Simulation summary

Calculations on cubic Ni₃CuN (space group Pm3̄m, No. 221) with RPA@PBEsol (remark: doubtful: it includes the strain energy of another functional's geometry) yield a formation energy from the elements of 0.04 eV/atom.
Calculations on monoclinic Hf₂O₃Se (space group P2₁/c, No. 14) with r2SCAN meta-GGA yield a calculated density of 10.11 g/cm³, a decomposition energy (negative if stable) of 93 meV atom⁻¹ and a cohesive energy of the solid of 7.11 eV/atom.
With r2SCAN+rVV10 and r2SCAN, we obtain for tetragonal Ag₂WS₄ (space group P4̄2m, No. 111) an average LO phonon energy of 40 meV.
With DFT (PBEsol), we obtain for trigonal NbW₃Ti₂C₃ (space group P3m1, No. 156) (remark: without LO-TO splitting) a highest-frequency Γ mode without LO–TO splitting of 679 cm⁻¹.
With r2SCAN+rVV10, we obtain for orthorhombic ordered Cs₀.₅Rb₁.₅Se (space group Pmc2₁, No. 26) (at 300 K) a phonon frequency below which 50% of the heat is carried for a grain size of 100 nm of 29 cm⁻¹ and a phonon frequency below which 90% of the heat is carried for a grain size of 100 nm of 88 cm⁻¹.
Calculations on triclinic C₁₀H₉ClO₂ (space group P1̄, No. 2) with r2SCAN+rVV10 yield a second-order elastic constant C24 of -1.5 GPa, a second-order elastic constant C25 of 3.1 GPa, a second-order elastic constant C26 of -2.7 GPa, a second-order elastic constant C34 of -2.1 GPa, a second-order elastic constant C35 of -1.6 GPa and a second-order elastic constant C36 of -2.9 GPa.
With r2SCAN+U, we obtain for rhombohedral Na₃CaFe₂(PO₄)₃ (space group R3̄c, No. 167) a total magnetic moment per atom of 0.00 μB/atom.
Calculations on monoclinic ScTi₅N₄ (space group C2/m, No. 12) with r2SCAN meta-GGA yield a number of 3d electrons per scandium atom in filled states of 1.7, a band center ε_3d − EF of occupied Sc states of -3.89 eV, a number of 3d electrons per titanium atom in filled states of 2.6, a band center ε_3d − EF of occupied Ti states of -2.42 eV, a number of 2p electrons per nitrogen atom in filled states of 4.2 and a band center ε_2p − EF of occupied N states of -5.13 eV.
Calculations on a vacancy on the Ga sublattice next to a H interstitial (V(Ga)–Hᵢ) in zinc-blende GaP (space group F4̄3m, No. 216) with HSE06 hybrid DFT (remark: v_Ga can rearrange into a lower defect) yield a pair binding energy (isolated defects minus complex) for (V(Ga)–Hᵢ)[0] from V(Ga)[-] + Hᵢ[+] of 2.19 eV, a pair binding energy (isolated defects minus complex) for (V(Ga)–Hᵢ)[-] from V(Ga)[2-] + Hᵢ[+] of 2.50 eV and a pair binding energy (isolated defects minus complex) for (V(Ga)–Hᵢ)[2-] from V(Ga)[3-] + Hᵢ[+] of 2.84 eV.
With r2SCAN+rVV10 with HSE06 band edges, we obtain for Nd on Cd's site in Mg3CdTe4 (space group P-43m) (in the growth that favours it most) (remark: further charges may be stable) a ΔEf(q = +1) with the Fermi energy at the VBM of -0.13 eV, a ΔEf(q = 0) with the Fermi energy at the VBM of 2.37 eV and a ΔEf(q = -1) with the Fermi energy at the VBM of 5.56 eV.
With r2SCAN meta-GGA, we obtain for BaGe (space group P21/c) a formation energy from the elements of -0.66 eV/atom.
With r2SCAN+rVV10, we obtain for rhombohedral Tl₃SbS₃ (space group R3m, No. 160) an electron eff. mass (ab plane) of 0.55 m₀ and an electron mass parallel to the c-axis of 0.44 m₀. Experiment gives it an electron mass of 0.12 m_e (10 K, from exciton line shapes in wavelength-modulated reflection).
Calculations on CoP4O12 (space group P21) with HSE06 hybrid DFT yield a largest magnitude of the magnetisation integrated over one Co-centred atomic sphere of 3.16 μ_B and a largest magnitude of the magnetisation integrated over one O-centred atomic sphere of 0.45 μ_B.
With r2SCAN with HSE06 band edges, we obtain for a vacancy on the Ru sublattice (V(Ru)) in orthorhombic RuTe₂ (remark: further charges may be stable) a relaxation energy for electron capture in charge state -1 of 0.07 eV and an emission FWHM at 300 K for electron capture in charge state -1 of 0.14 eV.
Calculations on trigonal LiSmCu₂P₂ (space group P3̄m1, No. 164) with r2SCAN with spin–orbit coupling (remark: The undoped crystal's own electrons and holes change the coefficient by 10 μV/K or more up to 10²¹ per cm³ at 300 K, up to 10²¹ at 600 K and up to 10²¹ at 900 K, and the second set's often at heavier doping and lower temperature too. Those values, of which some even have their sign reversed, hang on the overlap, and on giving electrons and holes the same relaxation time. r2SCAN can close a real gap. In the DFT code and without spin-orbit coupling, HSE06 gives these bands no gap) yield an undoped Seebeck coefficient at 300 K of -4 μV/K, an undoped Seebeck coefficient at 600 K of -6 μV/K and an undoped Seebeck coefficient at 900 K of -5 μV/K.
With r2SCAN meta-GGA, we obtain for CaCdSn (space group P-62m) a number of 4d electrons per cadmium atom in filled states of 10, a band center ε_4d − EF of occupied Cd states of -9.60 eV, a number of 5s electrons per tin atom in filled states of 1.7, a band center ε_5s − EF of occupied Sn states of -7.61 eV, a number of 5p electrons per tin atom in filled states of 4.2 and a band center ε_5p − EF of occupied Sn states of -2.29 eV.
With r2SCAN meta-GGA, we obtain for cubic GdCu₄Au (space group F4̄3m, No. 216) an average Bader volume of Gd of 15.5 Å3, an average Bader volume of Cu of 13.0 Å3 and an average Bader volume of Au of 21.6 Å3.
With r2SCAN+rVV10, we obtain for Rb4Ce3NpS8 (space group R-3m) a Js of 0.17 T.
Calculations on orthorhombic Ba₃Pt₂Zn₉ (space group Immm, No. 71) with r2SCAN meta-GGA yield a ratio of absorption cross-section to particle volume for a small sphere suspended in water at wavelengths of 400 to 700 nm of 24 μm²/μm³ and a ratio of absorption cross-section to particle volume for a small sphere suspended in water at wavelengths of 700 to 1350 nm of 6.5 μm²/μm³.
With r2SCAN meta-GGA, we obtain for orthorhombic Al₂SnO₄F₂ (space group Pnma, No. 62) a c-axis hole mass mh,c of 1.1 m₀, an effective hole mass parallel to b of 4.3 m₀ and an effective mass of holes in the a direction of 12 m₀.
With r2SCAN meta-GGA, we obtain for orthorhombic Nd₂Ir₃Ge₅ (space group Ibam, No. 72) a DOS at the Fermi level (SOC included) of 0.31 per eV per atom.
Calculations on β-AlGaO3/β-Ga2O3 on β-Ga2O3(001) with a dielectric-dependent hybrid with spin–orbit coupling (remark: this method failed a lab check: barrier for holes) yield a VBM of β-AlGaO₃ relative to β-Ga₂O₃ of -0.140 eV.
With r2SCAN+rVV10, we obtain for trigonal Nb₃SBr₃Cl₄ (space group P3m1, No. 156) an average volume per atom of 23.4 Å3/atom.
Calculations on orthorhombic Y₂Ag₃Zn (space group Fmmm, No. 69) with r2SCAN meta-GGA yield a spectral width of the indefinite-permittivity range of 0.00 eV and an average interband contribution to Im(ε) in the 800–2500 nm range of 38.